DFT results

We ran r²SCAN+rVV10 on CaFeSi in Cmme and found that its mean Bader basin volume (Ca) is 14.6 Å³, its mean Bader basin volume (Fe) is 14.4 Å³ and its mean Bader basin volume (Si) is 28.0 Å³. We ran DFT (PBEsol) on red bronze KMo3O9 and found that its net moment is 0.00 μB per atom. When Fe9O14 in P-1 is calculated with r²SCAN+U, the shear modulus is 86 GPa and the Young's modulus is 224 GPa. When rock-salt yttrium monoselenide (at 4.5 GPa) is calculated with DFT-LDA, the volume is 21.4 Å³ per atom. When YSe (Fm-3m) at ambient pressure is measured, the volume is 23.19 Å³/atom (diffraction). We ran DFT (r2SCAN) on CrNi14Pt in P4/mmm and found that its plasma frequency is 4.53 eV, its rms Fermi velocity is 2.75 ×10⁵ m/s, its resistivity times mean free path is 8.12 ×10⁻¹⁶ Ω m², its lowest plasma frequency is 4.39 eV, its highest plasma frequency is 4.61 eV and its resistivity times mean free path along best axis is 7.84 ×10⁻¹⁶ Ω m². We ran DFT (r2SCAN) on GdY2Rh2PdTl3 in Amm2 and found that its mean Bader charge (Gd) is 1.51 e, its mean Bader charge (Y) is 1.69 e, its mean Bader charge (Rh) is -1.40 e, its mean Bader charge (Pd) is -0.78 e and its mean Bader charge (Tl) is -0.44 e. We ran DFT (r2SCAN) on PdPt2Ag4 in R-3m and found that its mean Bader basin volume (Pd) is 16.0 Å³, its mean Bader basin volume (Pt) is 18.4 Å³ and its mean Bader basin volume (Ag) is 15.8 Å³. We ran DFT (r2SCAN) on MgHfN2 in Pnma (at 600 K) and found that its lattice thermal conductivity (a) is 7.8 W/(m K), its lattice thermal conductivity (b) is 16 W/(m K) and its lattice thermal conductivity (c) is 6.6 W/(m K). When CuYSe2 in P3m1 is calculated with DFT (r2SCAN), the energy of formation is -1.15 eV per atom. We ran DFT (r2SCAN) on PbGe7 in P-4m2 and found that its bulk modulus is 61 GPa. When GeSi2O6 in C2/c is calculated with r²SCAN shifted to the HSE06 gap, the refractive index at long wavelengths is 1.54, the electronic permittivity is 2.36, the refractive index at 589 nm is 1.55, the birefringence at long wavelengths is 0.008, the birefringence at 589 nm is 0.008 and the Abbe number is 75. We ran DFT (r2SCAN) on Mg2PtAu in P4/mmm and found that its interband ε2 (3 eV) is 5.9 and its interband ε2 (5 eV) is 3.2. When La4N in Pm-3m is calculated with r²SCAN+rVV10 (remark: metallic, and in good metals electrons carry most of the heat), the bulk over shear modulus is 1.74, the longitudinal sound speed is 3.55 km/s, the transverse sound speed is 2.02 km/s, the mean sound speed is 2.25 km/s, the Debye temperature is 219 K and the minimum lattice thermal conductivity is 0.45 W/(m K). When CuNiCr2O8 in C2/m is calculated with r²SCAN+U, the density is 4.20 g/cm³. When a neutral Sc antisite on the Bi site in a sheet of ScBiTe3 (35-atom cell, from the pure elements) is calculated with DFT (PBEsol), the defect formation energy is -2.55 eV. We ran r²SCAN+U on MnUF6·3H2O in C2/c and found that its electrons per atom (filled shells, Mn 3d) is 5.1, its band centre from the valence band top (filled shells, Mn 3d) is -2.19 eV, its electrons per atom (filled shells, U 6d) is 1.1, its band centre from the valence band top (filled shells, U 6d) is -5.63 eV, its electrons per atom (filled shells, U 5f) is 2.5 and its band centre from the valence band top (filled shells, U 5f) is -1.02 eV. When tantalum monohydride in Cccm is calculated with r²SCAN-L, the density of states within about 0.2 eV of the Fermi level is 0.235 states/eV per atom and the mean Fermi velocity is 6.419 10⁵ m/s. We ran DFT (r2SCAN) on AgZn14Al in Amm2 and found that its mean Bader basin volume (Ag) is 19.3 Å³, its mean Bader basin volume (Zn) is 14.7 Å³ and its mean Bader basin volume (Al) is 11.3 Å³. When CaV3O5 in Cmcm is calculated with DFT (r2SCAN), the density is 4.83 g/cm³, the energy above competing phases is 5 meV/atom and the cohesive energy is 6.10 eV/atom. When rutile magnesium fluoride in P4_2/mnm is calculated with vdW-DF2, the isotropic shear modulus is 50.6 GPa, the isotropic Young's modulus is 129 GPa, the isotropic Poisson's ratio is 0.274, the elastic constant C11 is 130 GPa, the elastic constant C12 is 84.7 GPa and the elastic constant C13 is 58.1 GPa. As measured, it has a shear modulus of 54.7 GPa (298 K, ultrasonic pulse superposition), a Young's modulus of 138.5 GPa (tetragonal), a Poisson's ratio of 0.28 (298 K), a C11 of 137 GPa (tetragonal, single crystal, 298 K), a C12 of 88 GPa (single crystal) and a C13 of 62 GPa (single crystal). When CoPd3As2 in Ibam is calculated with DFT (r2SCAN), the quadrupole coupling size (As) is 83.1 MHz and the highest NQR line (As) is 42.9 MHz. We ran r²SCAN+U on PbV(PO4)2 in C2/m and found that its mean electron mass is 6.20 electron masses. We ran DFT (r2SCAN) on La6ZnGa5 in Immm and found that its field gradient Vzz (Zn) is -0.52 ×10²¹ V/m², its field gradient's asymmetry (Zn) is 0.83, its quadrupole coupling size (Zn) is 1.53 MHz and its highest NQR line (Zn) is 0.417 MHz. When CsRb3Cd2Pb2 in Pm is calculated with hybrid DFT (HSE06), the calculated band gap is 0.40 eV. We ran hybrid DFT (HSE06) on iodosyl sulfate in C2/c and found that its calculated layer band gap is 3.40 eV. We ran DFT (r2SCAN) on Sr2Pd3Zn in P6_3/mmc and found that its absorption of a small sphere in water (400 to 700 nm) is 20 μm²/μm³ and its absorption of a small sphere in water (700 to 1350 nm) is 6.7 μm²/μm³. When SiO2 in Cc (+0.8% biaxial strain in the (010) plane) is calculated with HISS, the calculated band gap is 8.47 eV. As measured, unstrained SiO2 (phase not stated) has a band gap of 9.0 eV (300 K). We ran DFT (r2SCAN) on LaIn in Pmma and found that its field gradient Vzz (La) is -9.51 ×10²¹ V/m², its field gradient's asymmetry (La) is 0.14, its quadrupole coupling size (La) is 47.4 MHz, its highest NQR line (La) is 10.1 MHz, its field gradient Vzz (In) is -6.95 ×10²¹ V/m² and its field gradient's asymmetry (In) is 0.14. When rhombohedral CaPdF6(01-12) on top of trirutile-type magnesium bismuthate (101) is calculated with r²SCAN+rVV10 with HSE06 band edges, the valence offset (film less substrate) is -2.05 eV and the conduction offset (film less substrate) is 1.32 eV. We ran r²SCAN+U shifted to the HSE06 gap on Na3MoF6 in P21/c and found that its refractive index at long wavelengths is 1.47, its electronic permittivity is 2.15, its refractive index at 589 nm is 1.48, its birefringence at long wavelengths is 0.006, its birefringence at 589 nm is 0.007 and its Abbe number is 65. We ran HSE06 + spin-orbit coupling on n-type carriers in HfAuGa in P-6m2 and found that its Seebeck coefficient at 600 K (doping 1e+18 per cm³) is -17 μV/K, its Seebeck coefficient at 600 K (doping 1e+19 per cm³) is -17 μV/K, its Seebeck coefficient at 600 K (doping 1e+20 per cm³) is -17 μV/K and its Seebeck coefficient at 600 K (doping 1e+21 per cm³) is -20 μV/K. We ran DFT (r2SCAN) on BaCaZn2In2 in P-3m1 and found that its field gradient Vzz (Ba) is -4.13 ×10²¹ V/m², its field gradient's asymmetry (Ba) is 0.00, its quadrupole coupling size (Ba) is 23.6 MHz, its highest NQR line (Ba) is 11.8 MHz, its field gradient Vzz (Ca) is 0.91 ×10²¹ V/m² and its field gradient's asymmetry (Ca) is 0.00.